{"compound": "chalcopyrite AgInS2", "space_group": "I-42d", "system": "Fe on In's site", "method": "hybrid DFT (HSE06)", "ZPL energy for hole capture by the -1 charge state [eV]": 0.99, "structural relaxation energy after a defect of charge -1 captures a hole [eV]": 0.23, "average vibrational quantum for hole capture by a center of charge -1 [meV]": 38, "luminescence peak if a centre of charge -1 captures a hole radiatively [eV]": 0.76}
{"compound": "bcc Mo", "system": "-1% [110] uniaxial strain", "lab value": "unstrained Mo (Im-3m): volume 15.57 Å³/atom (diffraction)", "method": "DFT-LDA", "mean atomic volume [Å³ per atom]": 15.1}
{"compound": "(11-20) CaPdSeO6 surface", "space_group": "P312, #149", "system": "slab thickness = 10.0 Å", "method": "HISS", "surface EA [eV]": 5.40}
{"compound": "Ca3Pt3Al", "space_group": "Cmcm", "method": "DFT (r2SCAN)", "CIELAB lightness": 73, "redness (a*)": 7, "b*": 10, "C* (CIELAB color)": 13}
{"compound": "CrFe14Si", "space_group": "Cmmm, #65", "method": "DFT (r2SCAN)", "3d orbital population per Cr atom (occupied states)": 5.0, "occupied Cr 3d band centre relative to E_F [eV]": -3.20, "3d orbital population per Fe atom (occupied states)": 6.8, "occupied Fe 3d band centre relative to E_F [eV]": -2.54, "3p orbital population per Si atom (occupied states)": 3.3, "occupied Si 3p band centre relative to E_F [eV]": -4.63}
{"compound": "kawazulite (Bi2Te2Se)", "system": "Se-site vacancy (V_Se), optimal growth conditions for forming the defect", "method": "r2SCAN+rVV10 with HSE06 band edges", "remark": "further charges may be stable", "charge-state +2 formation energy (E_F at the VB maximum) [eV]": 0.34, "charge-state +1 formation energy (E_F at the VB maximum) [eV]": 0.95, "charge-state 0 formation energy (E_F at the VB maximum) [eV]": 1.55}
{"compound": "CaPtAuAl5", "space_group": "Imm2, #44", "method": "DFT (r2SCAN)", "absorption cross section per particle volume (C_abs/V) for a small sphere immersed in water, 400 to 700 nm [μm²/μm³]": 13, "absorption cross section per particle volume (C_abs/V) for a small sphere immersed in water, 700 to 1350 nm [μm²/μm³]": 5.2}
{"compound": "KAu2Sb2", "space_group": "P4/nmm", "method": "r2SCAN+rVV10", "E_form of the lowest-energy stoichiometric antisite pair [eV]": 0.79}
{"compound": "Ba4FeRuO8", "space_group": "Cmmm, #65", "method": "r2SCAN+U", "remark": "without LO-TO splitting", "ω_max(Γ) [cm-1]": 686}
{"compound": "TaC", "space_group": "P63/mmc, #194", "system": "neutral O interstitial (O_i), supercell of 36 atoms", "method": "DFT (r2SCAN)", "maximum host-atom displacement Δr_max [Å]": 0.392}
{"compound": "ZnTaNbO6", "space_group": "P-31c, #163", "method": "DFT (r2SCAN)", "electron effective mass m_n* (density of states) [m0]": 2.0, "effective density of states in the conduction band at room temperature [cm⁻³]": 7.2e+19, "energy offset of the second conduction band from the first [eV]": 0.22, "hole mass [m0]": 2.0, "valence-band density-of-states effective mass [m0]": 11, "effective density of states at the valence band edge at room temperature [cm⁻³]": 8.7e+20}
{"compound": "C14 YOs2", "lab value": "formation enthalpy -74.4 kJ/mol (powder, direct synthesis calorimetry at 1473 K)", "method": "r2SCAN+rVV10, corrected for spin-orbit coupling", "enthalpy of formation [eV atom⁻¹]": -0.34}
{"compound": "InGa3P2As2", "space_group": "P3m1", "system": "at 1 GPa", "method": "DFT (r2SCAN)", "mean atomic volume [Å³ per atom]": 22.5}
{"compound": "La2CuInS5", "space_group": "Cmc21, #36", "system": "temperature: 300 K", "method": "DFT (r2SCAN)", "phonon thermal conductivity in the a direction inside one 100 nm grain [W m⁻¹ K⁻¹]": 1.9, "grain-interior phonon thermal conductivity parallel to b at 100 nm grain size [W m⁻¹ K⁻¹]": 1.2, "c-axis lattice thermal conductivity of a single 100 nm grain [W m⁻¹ K⁻¹]": 1.2}
{"compound": "LiZn(CO3)(OH)", "space_group": "Pmn21, #31", "method": "DFT (r2SCAN)", "2p orbital population per O atom (occupied states)": 5.0, "occupied O 2p band centre relative to the VBM [eV]": -3.26}
{"compound": "CsInNbCl6", "space_group": "C2/c, #15", "method": "r2SCAN+rVV10", "mean Nb spin magnetic moment including the spin polarization it induces [Bohr magnetons]": 1}
{"compound": "Hf2TaWSi2", "space_group": "P-4m2, #115", "method": "rev-vdW-DF2", "electronic DOS in a window of about ±0.4 eV centered on the Fermi energy [states/eV per atom]": 0.396}
{"compound": "CaMg3Ni8", "space_group": "R3m, #160", "method": "r2SCAN with spin–orbit coupling", "μ₀M_spin [T]": 0.18}
{"compound": "CH6MnN10", "space_group": "P21/c, #14", "method": "r2SCAN+rVV10", "C11 [GPa]": 47.8, "C12 [GPa]": 16.0, "C13 [GPa]": 17.4, "C22 [GPa]": 24.7, "C23 [GPa]": 16.0, "C33 [GPa]": 38.5}
{"compound": "Ta6PtAl", "space_group": "Pm-3", "method": "DFT (r2SCAN)", "N(E_F) [per eV per atom]": 1.06}
{"compound": "orthorhombic CdP2", "system": "C on the P site (C_P), site 4a: 0.01 0.73 0.15", "method": "r2SCAN with HSE06 band edges", "donor level (+/0) above E_v [eV]": 0.47, "donor level (+/0) below E_c [eV]": 1.64, "acceptor level (0/−) above E_v [eV]": 0.57, "acceptor level (0/−) below E_c [eV]": 1.54}
{"compound": "Rb2HgSe2", "space_group": "Ibam", "method": "r2SCAN+rVV10", "magnetization M [μB/atom]": 0.00}
{"compound": "Ta3W2Rh", "space_group": "P4/mmm", "method": "DFT (r2SCAN)", "remark": "metallic, and in good metals electrons carry most of the heat", "ratio of bulk to shear moduli (K/G)": 3.42, "longitudinal sound velocity [km s⁻¹]": 4.58, "sound velocity v_T (shear mode) [km s⁻¹]": 2.10, "Debye-averaged speed of sound [km s⁻¹]": 2.37, "T_Debye [K]": 277, "κ_min [W m⁻¹ K⁻¹]": 0.75}
{"compound": "Ba3Sr6Ir", "space_group": "Cmcm, #63", "method": "DFT (r2SCAN)", "enthalpy of formation [eV atom⁻¹]": -0.09}